First-principles data

Calculations on Ag2SnSeS2 (space group Cmc21) with r2SCAN+rVV10 yield a formation energy of -0.28 eV/atom.

Calculations on Mn3NiRh4 (space group Pmmm, #47) with DFT (r2SCAN) yield a formation energy of -0.30 eV/atom.

With r2SCAN+rVV10, we obtain for MgBe2Te3 (space group Cc, #9) a formation energy of -0.61 eV/atom.

With DFT-PBEsol, we obtain for RbScGeBr5Cl (space group P1, #1) a formation energy of -1.55 eV/atom.

Calculations on BaHo2CuO5 (space group Pnma) with DFT-PBEsol yield a formation energy of -2.82 eV/atom.

Calculations on L21 Co2HfGa with DFT (r2SCAN) yield a formation energy of -0.47 eV/atom.

Calculations on LuScAsTe (space group R3m, #160) with hybrid DFT (HSE06) yield a formation energy of -1.51 eV/atom.

With r2SCAN+rVV10, we obtain for Tl2CrUSe4 (space group P2/m, #10) a formation energy of -0.91 eV/atom.

Calculations on Mg4Nb2O9 (space group P-3c1) with DFT (r2SCAN) yield a formation energy of -3.02 eV/atom. In experiments on it, the formation enthalpy is -4424 kJ/mol (powder, DSC heat of reaction of MgO with Nb2O5).

Calculations on TaNb2Ga (space group P42/mmc) with DFT (r2SCAN) yield a formation energy of -0.20 eV/atom.

Calculations on ScTa(PO4)2(SO4) (space group Cc, #9) with DFT (r2SCAN) yield a formation energy of -2.57 eV/atom.

With PET-MAD-S 1.6 (machine-learned potential), we obtain for YPdLi4 (space group F-43m, #216) a formation energy of -0.10 eV/atom.